| formula | space group | system | lab value | theory | remark | result |
|---|---|---|---|---|---|---|
| Ni4ScBaP4 | P4/mmm | - | - | r2SCAN meta-GGA | - | occupation n_3p per P atom 4.0; centre of gravity of the occupied P 3p states with respect to the Fermi energy -4.63 eV |
| BaCuF6 | R-3m | - | - | SevenNet-0 (machine-learned potential) | - | formation energy per atom -2.18 eV per atom |
| RbTl2In3Cl6 | C2/m | - | - | r2SCAN+rVV10 | - | effective hole mass 13° away from the [101] direction 0.69 m0; effective hole mass 13° away from the [10−1] direction 0.80 m0; hole effective mass along [010] 1.2 m0 |
| SrTlSCl | R3m | - | - | r2SCAN+rVV10 shifted to the HSE06 gap | - | ordinary-ray index of refraction at a wavelength of 589 nm 2.24; nc(589 nm) 2.22 |
| SnCdTeO6 | P312 | - | - | HSEsol | - | formation energy per atom -1.34 eV per atom |
| Ni3Fe | I4/mmm | - | - | r2SCAN meta-GGA | - | principal EFG component Vzz at the Fe site -1.09 ×10²¹ V/m²; EFG asymmetry parameter η at the Fe site 0.00 |
| TaCu3Te2Se2 | Cmm2 | - | - | r2SCAN+SOC | - | VB spin splitting 6 meV; k-linear spin-splitting coefficient of the valence band 0.21 eV Å; spin-splitting energy ΔE (CB) 32 meV; spin-splitting coefficient α for conduction electrons 0.50 eV Å |
| KLaS2 | R-3m | Mg on La's site | - | r2SCAN+rVV10 with HSE06 band edges | - | unpaired electron number in the q = +3 state 0.00; unpaired electron number in the q = +1 state 0.00; unpaired electron number in the q = 0 state 1; unpaired electron number in the q = -1 state 0.00 |
| ordered CdSe0.2Te0.8 | I-4m2 | Cd_i⁰ defect, 30-atom supercell | undoped CdSe0.2Te0.8 (alloy, F-43m): band gap 1.43 eV (photoluminescence) | LAK | doubtful | computed largest eigenvalue gap in the neighborhood of the Fermi level 0.456 eV |
| SnNi5 | Cmmm | - | - | r2SCAN meta-GGA | - | net spin moment 0.33 Bohr magnetons per atom |
| Fe3O5B ludwigite | Pbam | - | - | r2SCAN+U | - | net spin moment 0.00 Bohr magnetons per atom |
| Ru2YLaSi4 | Pm | - | - | r2SCAN meta-GGA | - | formation energy per atom -0.89 eV per atom |
| PdPtNb2 | P4/mmm | - | - | DFT-LDA | without LO-TO splitting | highest optical phonon frequency at Γ 254 cm^-1 |
| PdF2 | P3121 | - | PdF2 (phase not stated): cohesive energy 3.46 eV per atom (heats of formation); PdF2 (tetragonal, P42/mnm): density 5.76 g/cm³ (298 K) | r2SCAN meta-GGA | - | energy above the convex hull 83 meV per atom; cohesive energy 3.28 eV per atom; density 5.25 g/cm^3 |
| CrZrB | P4/nmm | - | - | r2SCAN meta-GGA | - | ε″ (interband, 3 eV) 18; ε″ (interband, 5 eV) 9.4 |
| Y2CuAu4Al3 | P-4m2 | - | - | r2SCAN meta-GGA | - | unscreened Drude ħω_p 4.80 eV; smallest principal value of unscreened ħω_p 3.43 eV; lowest plasmon frequency 11.60 eV; plasmonic figure of merit −ε′/ε″ at 633 nm 1.2; total solar absorptance of an opaque surface 34 %; daylight transmittance of a 10 nm film 43 % |
| Os4Sr11O24 | I41/a | - | - | r2SCAN meta-GGA | - | average Bader volume per Sr atom 16.1 Å3; average Bader volume per Os atom 9.6 Å3; average Bader volume per O atom 13.8 Å3 |
| ZnPt2Y | R-3m | - | - | r2SCAN meta-GGA | - | computed energy band gap 0.00 eV |
| CoNbB2 | Pnma | - | - | r2SCAN meta-GGA | - | maximum atomic magnetic moment μ_max 1.13 Bohr magnetons; magnetisation μ0M 0.00 T; magnitude of the spin polarisation P at the Fermi energy 0.00 %; lowest energy among non-FM spin configurations, referenced to FM -19 meV per magnetic atom |
| GdScCCl2 | P3m1 | - | - | r2SCAN+rVV10 | - | volume 20.2 Å³ per atom |
| InHg2AgS4 | I-42m | - | - | HSE12s | - | computed energy band gap 1.01 eV |
| ZnNa2GeO4 | Pc | - | - | r2SCAN meta-GGA | - | bulk elastic modulus 78 GPa |
| Sn2In3 | Immm | - | - | r2SCAN meta-GGA | - | volume 26.9 Å³ per atom |
| Ga2O3 | R-3 | - | - | r2SCAN meta-GGA | - | principal EFG component Vzz at the O site -5.24 ×10²¹ V/m²; EFG asymmetry parameter η at the O site 0.41; magnitude of the O quadrupole coupling constant 3.24 MHz; highest O NQR frequency 0.944 MHz |